compound, space group, system, method, result, observed
CaVO3(01-12) surface, R-3c, "top layer O, then V", DFT (r2SCAN), WF 4.29 eV, -
zinc-blende SiSn, -, -0.75% equibiaxial strain in (111), GW (G0W0 from r2SCAN), calculated band gap 1.07 eV, -
K2Te (111) (Fm-3m)/Cu2O (111) (Pn-3m), -, -, r2SCAN+rVV10, work per unit area to separate the interface into two free surfaces 1.16 J/m^2; shortest nearest-neighbor distance across the interface 2.45 Å; interface dipole (ID) -2.21 eV, -
Ca2TiMoO6, P-1, -, r2SCAN+U and HSE06, high-frequency dielectric constant 6.60; lattice contribution to the permittivity ε_latt 64.1; index of refraction (n) 2.57; n_max − n_min 0.530; below-bandgap Fresnel reflectance 0.193; optical polarizability 18.0 Å³ per formula unit, -
Li5PSe, P4/mmm, -, DFT (PBEsol), c13 25.29 GPa; c33 68.26 GPa; c44 48.35 GPa; Hill-averaged Poisson ratio 0.163; longitudinal acoustic velocity (polycrystalline average) 6.158 km s⁻¹; aggregate shear-wave velocity V_S 3.909 km s⁻¹, -
Ni3S4, Fd-3m, -, DFT (PBE), E_form -0.38 eV/atom, formation enthalpy -301.2 kJ/mol (298 K)
thulium orthochromite (TmCrO3), Pnma, -, r2SCAN+U, mean atomic volume 10.6 Å^3/atom, -
Ag3IrF8, C2, -, hybrid DFT (HSE06), calculated minimum direct band gap 0.38 eV, -
Ni3Sn2, R-3m, -, DFT (r2SCAN), shear modulus G 58.8 GPa; Young's modulus 153 GPa; Poisson's ratio 0.31; density ρ 8.93 g/cm³; inverse volume compressibility 131 GPa; A_U 0.11, -
M'-type gadolinium tantalate, -, -, DFT (r2SCAN), magnetic moment per atom 1.17 Bohr magnetons per atom, "GdTaO4 (C2/c): saturation moment per atom 1.147 μB (powder, saturating magnetisation at 2 K and 9 T)"
Sr2ScNpS6, P21/c, -, DFT (r2SCAN), magnetic moment per atom 0.00 Bohr magnetons per atom, -
Ag2In2SiS6, Cc, "substitutional Al impurity at the Si site (Al(Si)), 1 out of 4", MACE-MPA-0 (machine-learned potential), substitution energy -0.26 eV, -